| Crystal | Symmetry | experiment | Method | Result |
|---|---|---|---|---|
| layered perovskite distrontium ruthenate | I4/mmm | plasma energy = 3.4 eV (in the basal plane, 290 K, reflectivity and ellipsometry) | r2SCAN | bare Drude plasma energy 2.50 eV; minimum principal-axis bare plasma energy ħω_p,min 0.52 eV; energy of the lowest-lying plasmon 1.34 eV; photon-energy span of the clear window above the plasmon 0.86 eV; absorptance averaged over the solar spectrum in the opaque limit 73 %; daylight transmittance of a 10 nm film 82 % |
| Ca3Ni4Si4 | Immm | - | r2SCAN | Drude plasma energy ħΩ_p 3.94 eV; Fermi-surface rms average of vF 4.80 ×10⁵ m/s; ρ·λ 15.8 ×10⁻¹⁶ Ω m²; min. plasma freq. 2.61 eV; plasma frequency along the direction where it is highest 4.84 eV; resistivity–mean free path product along the best axis 10.9 ×10⁻¹⁶ Ω m² |
| LiUNbO6 | P21/c | - | r2SCAN | energy above the hull (EAH) 0.0 meV/atom; cohesion energy 6.40 eV atom⁻¹; mass density 5.89 g/cm^3; heat of formation with spin-orbit effects included -3.022 eV atom⁻¹ |
| Hf2MoNi | Fm-3m | - | r2SCAN | partial DOS of Hf 5d states at EF per eV and Hf atom 0.34; partial DOS of Mo 4d states at EF per eV and Mo atom 0.37; partial DOS of Ni 3d states at EF per eV and Ni atom 0.57 |
| SbAlPAs | P-4m2 | - | HSE06 | wavenumber of the lowest-lying optical phonon at the Brillouin zone centre (negative if imaginary) -106.0 cm-1 |
| Sr2Cu3O5 | Immm | - | r2SCAN | net spin moment 0.0 μB/atom |
| CuAu2Zn4 | R-3m | - | r2SCAN | N(EF) 0.27 per eV per atom |
| Ca2In3Ga2 | C2/m | - | r2SCAN | real part of the dielectric function at 633 nm -14; imaginary part of the dielectric constant at a wavelength of 633 nm 27 |